Computed values

Compound  Space group  experiment  Theory  Remark  B/G  Compressional wave velocity [km s⁻¹]  Transverse speed of sound [km s⁻¹]  Average sound velocity [km s⁻¹]  T$_D$ [K]  Theoretical minimum κ$_L$ [W/mK]
CuMnS$_4$  P2$_1$/c, monoclinic  -  DFT (r2SCAN)  metallic, and in good metals electrons carry most of the heat  1.91  5.65  3.14  3.50  404  1.0
Y$_2$PdIn$_8$  P4/mmm, tetragonal  -  DFT (r2SCAN)  metallic, and in good metals electrons carry most of the heat  2.23  3.74  1.98  2.21  229  0.52
Cu6Zn2Ga  C2/m  -  DFT (r2SCAN)  metallic, and in good metals electrons carry most of the heat  3.64  4.69  2.10  2.37  307  0.93
ZnSnO2  C2/m  -  DFT (r2SCAN)  -  3.00  3.43  1.65  1.85  222  0.61
Zn(OH)F  Pnma  -  DFT (r2SCAN)  -  2.39  5.25  2.72  3.05  431  1.3
Sc$_6$NiBi$_2$  P-62m, hexagonal  -  DFT (r2SCAN)  metallic, and in good metals electrons carry most of the heat  1.74  4.61  2.63  2.93  307  0.68
SrNb3O7N  Cm  -  DFT (r2SCAN)  -  2.56  6.24  3.16  3.54  434  1.2
Y$_7$Zn$_3$  Amm2, orthorhombic  -  DFT (r2SCAN)  metallic, and in good metals electrons carry most of the heat  2.23  3.87  2.05  2.29  228  0.50
rock-salt PbSe  -  longitudinal speed of sound = 3220 m/s (NaCl type), transverse speed of sound = 1750 m/s, or 1.75 km/s (300 K, ultrasonic pulse-echo), mean speed of sound = 1.805 km/s (polycrystal, 295 K, ultrasonic pulse-echo), Debye temperature = 141 K (rock-salt)  r²SCAN+rVV10  -  1.78  3.40  1.93  2.15  208  0.43
CaPt2InSn  P21/m  -  DFT (r2SCAN)  metallic, and in good metals electrons carry most of the heat  8.93  3.40  1.06  1.21  128  0.39
La$_2$Au$_4$GaSi$_3$  P-4m2, tetragonal  -  DFT (r2SCAN)  metallic, and in good metals electrons carry most of the heat  2.48  4.12  2.11  2.36  260  0.63
Nb2PdSn  P21/m  -  DFT (r2SCAN)  metallic, and in good metals electrons carry most of the heat  2.96  4.70  2.27  2.55  289  0.74
C$_4$H$_{10}$ClNO$_3$  P2$_1$, monoclinic  -  r²SCAN+rVV10  -  3.92  3.93  1.72  1.94  269  0.89
UMoO5  Pcca  -  r²SCAN+U  -  2.38  6.04  3.14  3.51  434  1.2
YFeSi2  P21/m  -  DFT (r2SCAN)  metallic, and in good metals electrons carry most of the heat  1.36  6.31  3.84  4.24  498  1.2
RhPt$_2$Al$_3$  P4/mmm, tetragonal  -  DFT (r2SCAN)  metallic, and in good metals electrons carry most of the heat  4.29  4.90  2.06  2.33  288  0.86